Simulation summary

Compound	Space group	System	expt.	Functional	Remark	Result
ZnInAlTe3Se	P1	electrons	-	HSE06+SOC	-	highest power factor over relaxation time (with a coefficient of at least 100 microvolt per K, 300 K) 7.5 ×10¹⁰ W/(m K² s)
Cr5Ir	P4/mmm	-	-	HLE17	-	magnetic moment 3.3 μB/atom
Cu2STe	P-4m2	(100) plane strained biaxially by +2.4%	-	PBEsol	-	electron-phonon coupling constant λ 0.556; electrons' mean free path at 300 K 5.587 nm
Fr4As2S5	Cm	-	-	r2SCAN+rVV10	-	mean Bader basin volume (Fr) 43.3 Å³; mean Bader basin volume (As) 26.7 Å³; mean Bader basin volume (S) 35.6 Å³
Y3ScAg4	P4/mmm	(100)-oriented surface, terminated by half a plane of Ag over Y3Sc	-	r2SCAN	-	tensile surface stress averaged over directions 0.9 N/m
NdRh3C	Pm-3m	n-type carriers	-	HSE06	-	Seebeck coefficient at 600 K (doping 1e+18 per cm³) -8 μV/K; Seebeck coefficient at 600 K (doping 1e+19 per cm³) -8 μV/K; Seebeck coefficient at 600 K (doping 1e+20 per cm³) -9 μV/K; Seebeck coefficient at 600 K (doping 1e+21 per cm³) -11 μV/K
Cu3ScS3	R-3	-	-	r2SCAN	-	strongest infrared line 235 cm-1; strongest infrared line's intensity 1536 km/mol; total infrared intensity 3196 km/mol; highest polar longitudinal frequency 340 cm-1
Cu2HfTe2S	C2/m	-	-	r2SCAN	-	shear modulus 25.1 GPa; Young's modulus 64.6 GPa; Poisson ratio 0.29; density 7.07 g/cm³; hydrostatic bulk modulus 47.3 GPa; universal anisotropy index 0.64
hexagonal zinc indium sulfide	P-3m1	-	ZnIn2S4 ((III)a layered polytype, R3m): density 4.38 g/cm³	r2SCAN+rVV10	-	energy above hull 83 meV/atom; cohesive energy 3.51 eV/atom; density 4.34 g/cm³
Ni2VGa	Fm-3m	-	-	r2SCAN	-	mean phonon frequency (Ni) 134 cm-1; mean phonon frequency (V) 220 cm-1; mean phonon frequency (Ga) 183 cm-1
Mg5Sn6	Immm	-	-	r2SCAN	-	unscreened plasma energy of free electrons 8.24 eV; least unscreened plasma energy over polarisations 7.61 eV; lowest plasmon 12.83 eV; plasmonic quality −ε1/ε2 at 633 nm 5.2; sunlight absorbed by an opaque piece 14 %; daylight through a 10 nm film 44 %
a-Te38Se32Ge30	-	-	-	r2SCAN+rVV10	a learned potential made the glass; this method failed its lab check; its conductivities tend to be low	Allen-Feldman thermal conductivity at 300 K 0.132 W/(m K); thermal diffusivity at 300 K 0.108 mm²/s
Mg2Pd2In	Fdd2	-	-	r2SCAN	-	permittivity at 633 nm (ε1) -15; permittivity at 633 nm (ε2) 21
EuFe2As2	I4/mmm	-	bulk modulus 39.3 GPa (tetragonal, powder, 300 K, high-pressure XRD)	r2SCAN	-	log moment slope with log volume 0.32; hydrostatic bulk modulus 59.7 GPa
K2AgGa3F12	R-3m	-	-	HSE06	-	computed band gap 5.0 eV
CaMoF5	P21/c	-	-	r2SCAN+U	-	site moments (Mo) 1.69 μB
Ho5Sb3	P63/mcm	(10-10)-oriented surface, terminated by Sb over Ho	-	r2SCAN+rVV10	-	surface energy 1.1 J/m2
Ba2Cu3Se2Te2	I4/mmm	-	-	PBEsol	-	computed band gap 0.0 eV
weberite calcium pyroantimonate	-	nitrogen substitutional on oxygen, Wyckoff position 4e at (0, 0.25, 0.85)	-	r2SCAN with HSE06 band edges	-	transition level below conduction band (+3/+2) 3.27 eV; transition level above valence band (0/-1) 1.78 eV; transition level below conduction band (0/-1) 2.00 eV
BaPd2P	Cmmm	-	-	r2SCAN	-	electrons per atom (filled shells, Ba 5p) 6.0; band centre from the Fermi level (filled shells, Ba 5p) -13.31 eV; electrons per atom (filled shells, Pd 4d) 9.4; band centre from the Fermi level (filled shells, Pd 4d) -2.89 eV; electrons per atom (filled shells, P 3p) 3.9; band centre from the Fermi level (filled shells, P 3p) -3.81 eV
CaZn2P2	P-3m1	-	-	r2SCAN	-	energy above hull 0.0 meV/atom; cohesive energy 3.21 eV/atom; density 4.07 g/cm³
La2Ga3Ge2	C2/m	-	-	r2SCAN	-	quadrupole coupling size (Ge) 26.9 MHz; highest NQR line (Ge) 4.47 MHz
Sc6TiIn5	Cmmm	-	-	r2SCAN	-	states at the Fermi level per eV per atom of its element (Sc 3d) 0.84; states at the Fermi level per eV per atom of its element (Ti 3d) 0.36; states at the Fermi level per eV per atom of its element (In 5s) 0.013; states at the Fermi level per eV per atom of its element (In 5p) 0.17
LiGaF4	Cmmm	-	-	r2SCAN	-	hole mass (along a) 3.1 m_e; hole mass (along c) 4.2 m_e; hole mass (along b) 5.2 m_e